DFT results

Compound & Space group & Case & Method & Result & lab value \\
\hline
platinum (100)/strontium peroxide (001) stack & - & - & r2SCAN+rVV10 & shortest interatomic distance across the interface 1.97 Å; potential step due to the interface dipole 1.51 eV & - \\
PdSeO$_3$ & C2/m, No. 12 & - & r2SCAN+rVV10 & center-to-center distance between adjacent layers in the bulk 6.23 Å; shortest interlayer contact distance d$_{min}$ 3.07 Å & - \\
RbYTe$_2$ & P6$_3$/mmc, No. 194 & - & r2SCAN+rVV10 & rms displacement of Rb along c at 298 K 0.126 Å; rms thermal displacement of Rb atoms normal to the c axis at 298 K 0.143 Å; rms displacement of Y along c at 298 K 0.112 Å; rms thermal displacement of Y atoms normal to the c axis at 298 K 0.098 Å; rms displacement of Te along c at 298 K 0.104 Å; rms thermal displacement of Te atoms normal to the c axis at 298 K 0.103 Å & - \\
C$_{10}$H$_{18}$Cu$_2$N$_4$O$_{10}$(010) surface & P$\bar{1}$, No. 2 & top layer half a plane of H, then half a plane of H and O, from the bulk band edges & r2SCAN+rVV10 & surface electron affinity (EA) 3.65 eV & - \\
BiMgO(AsO$_4$) & P$\bar{1}$, No. 2 & - & r²SCAN & number of 4p electrons per arsenic atom in filled states 1.2; occupied As 4p band centre relative to the VBM -4.77 eV; number of 2p electrons per oxygen atom in filled states 5.1; occupied O 2p band centre relative to the VBM -2.40 eV & - \\
La$_3$Rh$_2$Pt$_7$ & R$\bar{3}$m, No. 166 & - & r²SCAN & number of 5d electrons per platinum atom in filled states 8.9; Pt 5d-band center vs. E$_F$ (occupied states) -3.63 eV & - \\
Sr$_2$CaPdPt$_8$ & R$\bar{3}$m, No. 166 & - & r²SCAN & mean atomic volume 19.0 Å3/atom & - \\
tetragonal SrTiO$_3$ & I4/mcm, No. 140 & under 3 GPa & MACE-MPA-0 (machine-learned potential) & mean atomic volume 12.0 Å3/atom & SrTiO3 (I4/mcm) at ambient pressure: volume 11.84 Å³/atom (diffraction) \\